crystal	space group	functional	result	expt.
orthorhombic Cr5V6Si	Immm, #71	r2SCAN	spontaneous magnetization 0.071 T; P(EF) -42 %	-
orthorhombic PtNiFe2	Pmmm, #47	r2SCAN	spontaneous magnetization 1.64 T; P(EF) -56 %	Fe0.5Pt0.25Ni0.25 (alloy, L1_0, P4/mmm): saturation magnetisation 1.659 T (film)
cubic Cr2ZnSe4	Fd-3m, #227	r2SCAN	spontaneous magnetization 0.48 T	saturation moment per atom 0.82 μB (spinel, in a saturating field, 5 K, magnetometry)
monoclinic PtNiSe4	P2/m, #10	r2SCAN+rVV10	spontaneous magnetization 0.023 T; P(EF) 45 %	-
tetragonal Al2IrCo3Mn2	P-4m2, #115	r2SCAN	spontaneous magnetization 1.01 T; P(EF) 43 %	-
AgPdO3	Cmmm	r2SCAN	spontaneous magnetization 0.063 T; P(EF) -18 %	-
tetragonal AlZrPd2	P4/mmm, #123	r2SCAN	spontaneous magnetization 0.084 T; P(EF) 0.0 %	-
LiMn5CoP4	Amm2	r2SCAN	spontaneous magnetization 1.02 T; P(EF) -8 %	-
MnIBr4	C2/c	r2SCAN+U+rVV10	spontaneous magnetization 0.24 T; P(EF) 99 %	-
Ti4Co5Ga	P4/mmm	r2SCAN	spontaneous magnetization 0.36 T; P(EF) 69 %	-
MnRh3Pt12	P4/mmm	r2SCAN	spontaneous magnetization 0.014 T; P(EF) 3 %	-
orthorhombic CuAgTl2Br5	Cmc21, #36	r2SCAN+U+rVV10	spontaneous magnetization 0.021 T; P(EF) -18 %	-